DFT results

1. Ti6SiSb2 [P-62m]: DFT (r2SCAN) volume 17.8 Å³/atom
2. yttrium tungsten oxide Y6WO12 [R-3]: HISS volume 13.3 Å³/atom; vs experiment: volume = 13.45 Å³/atom (diffraction)
3. Zn3Mg3Se5Te [C2/m]: DFT-PBEsol volume 20.1 Å³/atom
4. BaSrCrWO6 [F-43m]: DFT (r2SCAN) volume 12.4 Å³/atom
5. Mg-Ta compound MgTa [P4/nmm]: DFT (r2SCAN) volume 20.4 Å³/atom
6. Ti(SO4)2·2H2O [P21/c]: r2SCAN+rVV10 volume 10.3 Å³/atom
7. HfCrSi2C4 [P3m1]: hybrid DFT (HSE06) volume 11.9 Å³/atom
8. NaInSiF6 [P312]: DFT-PBEsol volume 16.2 Å³/atom
9. Sr-Ag-Zn compound SrAg4Zn [P-6m2], biaxially strained by +3% in the (0001) plane: DFT-PBEsol volume 21.1 Å³/atom
10. LaNi [Cmcm]: DFT (r2SCAN) volume 22.7 Å³/atom
11. layered hexagonal MgMoN2: optB88-vdW volume 9.9 Å³/atom; vs experiment: volume = 9.68 Å³/atom (298 K, diffraction)
12. Y-Pd-Ag compound Y4PdAg3 [Pmm2]: DFT (r2SCAN) volume 24.1 Å³/atom
13. chalcopyrite AgAlS2 [I-42d]: PET-OMAD-S (machine-learned potential) volume 20.7 Å³/atom; vs experiment: volume = 20.80 Å³/atom (diffraction)
14. Al3BP3Sb [P3m1]: DFT (r2SCAN) volume 20.2 Å³/atom
15. Cs2AlHF4 [P4/mmm]: DFT (r2SCAN) volume 20.7 Å³/atom
16. AgIn16Ge16Te47 [P1]: r2SCAN+rVV10 volume 31.6 Å³/atom
17. Zn-Sn compound Zn7Sn3 [C2/m]: hybrid DFT (HSE06) volume 19.7 Å³/atom
18. tetragonal zircon bismuth vanadate [I41/amd]: MACE-MPA-0 (machine-learned potential) volume 14.8 Å³/atom; vs experiment: volume = 14.63 Å³/atom (diffraction)
19. Nb-Mn-Ru compound Nb2MnRu [Fm-3m]: DFT (LDA) volume 14.3 Å³/atom
20. Mn-Fe-Co-Ni compound Mn2Fe4CoNi5 [Pmm2], uniaxially strained by -0.5% along [010]: DFT-PBEsol volume 10.6 Å³/atom
21. In2At3 [I41/amd]: PET-MAD-S 1.6 (machine-learned potential) volume 41.8 Å³/atom
22. Sr-Mg-In-Al compound SrMg2In4Al [R-3m]: DFT (r2SCAN) volume 25.8 Å³/atom
23. Sb4AlNAs4 [I-4], uniaxially strained by -1% along [110]: hybrid DFT (HSE06) volume 24.3 Å³/atom
24. strontium niobium fluoride SrNbF6 [Fm-3m]: SCAN+rVV10 volume 20.9 Å³/atom
25. BaHfSe2S [P4/mmm]: r2SCAN+rVV10 volume 26.9 Å³/atom
26. tin dioxide (SnO2) [C2/m]: vdW-DF-cx volume 14.2 Å³/atom; vs experiment: SnO2 (P42/mnm): volume = 11.91 Å³/atom (diffraction)
27. rubidium potassium silver bromide Rb3K2AgBr6 [C2/m]: r2SCAN+rVV10 volume 34.9 Å³/atom
28. selenium (Se) [R-3m]: rVV10 volume 27.0 Å³/atom; vs experiment: Se (P21/c): volume = 29.81 Å³/atom (299 K, diffraction)
29. Hf-Pt compound Hf3Pt4 [R-3]: DFT (r2SCAN) volume 17.8 Å³/atom
30. Ru-Co-Ni-Al compound RuCo2NiAl4 [P4/mmm], biaxially strained by -1.2% in the (100) plane: DFT-PBEsol volume 11.8 Å³/atom
31. strontium indium arsenide SrInAs [P3m1]: WC volume 29.4 Å³/atom
32. Hg2SiS4 [I-42m]: r2SCAN+rVV10 volume 24.2 Å³/atom